DFT results

Compound	Symmetry	Case	Method	Remark	Result	observed
In2TeSe	P-6m2	-	r²SCAN+rVV10	-	ΔH$_f$ -0.53 eV/atom	-
ordered Ni$_3$Ge$_{0.5}$Si$_{0.5}$	P4/mmm	-	DFT-r2SCAN	-	DOS at the Fermi level 0.52 per eV per atom	-
β-BaHfP$_2$O$_8$	-	-	DFT-HSE06	-	a 5.244 Å; c 7.570 Å; theoretical density 4.658 g cm⁻³; mean distance to the closest neighbouring atom 1.685 Å	-
cesium vanadium tungsten oxide (CsV$_2$WO$_8$)	P$\bar{3}$m1	-	r²SCAN+U	-	lightness (L*) 33; CIELAB a* -1; CIELAB b* (+ yellow, − blue) -14; C* value in CIELAB color space 14	-
cesium mercury vanadium bromide (CsHg$_2$VBr$_8$)	P$\bar{1}$	-	r²SCAN+rVV10	-	ΔH$_f$ -0.99 eV/atom	-
NaMoO$_3$F	P2$_1$/m	-	DFT-r2SCAN	-	bulk modulus 51 GPa	-
yttrium selenide (Y$_2$Se$_3$)	P$\bar{3}$m1	under +1.5% shear between [1$\bar{1}$00] and [0001]	GW (G0W0@PBEsol)	-	calculated direct band gap 2.442 eV; optical transition energy (median) 5.391 eV	-
rubidium lithium zirconium selenide (RbLiZrSe$_3$)	P2$_1$/m	-	r²SCAN+rVV10	-	mean Bader atomic volume of rubidium 28.0 Å^3; mean Bader atomic volume of lithium 3.5 Å^3; mean Bader atomic volume of zirconium 13.6 Å^3; mean Bader atomic volume of selenium 37.5 Å^3	-
W$_{12}$O$_{32}$N	Amm2	wavelength: 555, thickness: 200	r²SCAN, from the optical spectrum	-	free-carrier plasma frequency ω$_p$ 3.16 eV	-
potassium strontium manganese bromide (KSrMnBr$_5$)	C2/c	-	r²SCAN+U+rVV10	-	net magnetization 0.62 μB/atom	-
Sr3GeO	Pnma	-	r²SCAN+rVV10 and r²SCAN	-	electron Fröhlich parameter α$_e$ 0.518; polaron binding energy for electrons 13 meV; effective mass of the electron polaron 0.19 m0; Fröhlich coupling constant α for holes 0.552; E$_b$ (hole polaron) 14 meV; effective mass of the hole polaron 0.21 m0	-
BaSb3	C2/m	-	r²SCAN+rVV10	-	stiffness matrix element C$_{46}$ -1.2 GPa	-
Ge$_2$Sb$_2$S$_5$	P$\bar{3}$m1	-	r²SCAN+rVV10	-	ΔH$_f$ -0.18 eV/atom	-
AgGaMo2O8	#15	-	DFT-r2SCAN	-	theoretical density 5.99 g cm⁻³; formation energy ΔE$_{cp}$ relative to the most competing phases 14 meV per atom; cohesive energy per atom 5.13 eV/atom	-
BaCaMnTe3	Pnma	at 300 K	r²SCAN+rVV10	-	median free path of the heat carriers 13 nm; median v$_g$ of heat-carrying phonons 1.6 km/s; median phonon scattering time for heat-carrying modes 8.2 ps	-
Y3Au3Sb4	I-43d	-	DFT-r2SCAN	-	electron Fröhlich parameter α$_e$ 0.194; polaron binding energy for electrons 2.9 meV; effective mass of the electron polaron 0.30 m0; Fröhlich coupling constant α for holes 0.343; E$_b$ (hole polaron) 5.1 meV; effective mass of the hole polaron 0.87 m0	-
intermetallic MgHfPtZn	P$\bar{4}$2m	-	DFT-r2SCAN	doubtful	energy relative to the F$\bar{4}$3m ordering 24.24 meV per atom	-
CdZn3Se4	I-42m	-	G0W0@r²SCAN	-	bandgap calculated with G0W0 2.41 eV	CdZn3Se4 (alloy, F-43m): band gap 2.46 eV (film, 15 K, photoluminescence)
CoMoPoO$_6$	P2$_1$2$_1$2	-	r²SCAN+U+rVV10	-	Neel temperature 21 K; T$_{MF}$ 53 K; Curie–Weiss temperature -59 K	-
beryllium mercury magnesium sulfide (BeHgMgS$_3$)	Imm2	-	DFT-r2SCAN	-	ΔH$_f$ -0.94 eV/atom	-
intermetallic WNiBe	Pnma	-	DFT-r2SCAN	-	net magnetization 0.00 μB/atom	-
potassium protactinium uranium oxide (K$_3$PaU$_2$O$_9$)	P$\bar{3}$m1	-	r²SCAN shifted to the HSE06 gap	-	RI (long-wavelength limit) 1.93; electronic dielectric constant 3.72; RI at 589 nm 1.96; Δn (long-wavelength limit) 0.000; birefringence Δn at 589 nm 0.000; reciprocal dispersive power 38	-
Pb2CoTeO6	P-1	-	r²SCAN+U	-	electron DOS effective mass 0.64 m0; effective DOS N$_c$ (T = 300 K) 1.3e+19 cm⁻³; E(next same-spin CB) − E(lowest CB) 0.68 eV; hole effective mass 3.2 m0; DOS effective mass m*$_{DOS}$ (holes) 6.8 m0; 300 K effective density of valence-band states N$_V$ 4.4e+20 cm⁻³	-
calcium fluoride (CaF$_2$)	Fm$\bar{3}$m	defect pair of lanthanum at the calcium position and a calcium vacancy	DFT-HSE06	the host may rearrange around La_Ca–v_Ca(+2); a lower state of La_Ca–v_Ca(+2) may be missing	spin magnetic moment in the +2 charge state 1 μB	-